First-principles data

NbMoTe4 in P-6m2 was studied in optB86b-vdW, where its volume equals 25.8 Å³/atom.

Cs2LiPd3RhTe6 in R-3m was studied in r2SCAN+rVV10, where its volume equals 29.2 Å³/atom.

Within MACE-MPA-0 (machine-learned potential), Ti2Ni3Si4 in P-3m1 is found to have a volume of 14.3 Å³/atom.

Sr2Pd3CuGe4 in P-4m2 was studied in DFT (r2SCAN), where its volume equals 19.6 Å³/atom.

TaNb2C in P6_3/mmc was studied in DFT (PBEsol), where its volume equals 14.9 Å³/atom.

Rb2TeO2F4 in I4/m (-1.5% uniaxial strain along [100]) was studied in DFT (PBEsol), where its volume equals 19.1 Å³/atom.

Ge(SO4)2 in C2/c was studied in r2SCAN+rVV10, where its volume equals 12.8 Å³/atom.

Within PET-OMat-S (machine-learned potential), SnGe5C2 in Pmm2 is found to have a volume of 18.6 Å³/atom.

Within DFT (r2SCAN), Cu2ICl in I-42d is found to have a volume of 23.1 Å³/atom.

Co7Cu in Fm-3m was studied in EAM (force field), where its volume equals 11.2 Å³/atom.

La2CCl in R-3m was studied in r2SCAN+rVV10, where its volume equals 23.3 Å³/atom. Experiment gives La2CCl (R-3m) a volume of 23.54 Å³/atom (diffraction).

Within DFT (PBEsol), NbRuB2 in Pmc2_1 is found to have a volume of 10.4 Å³/atom.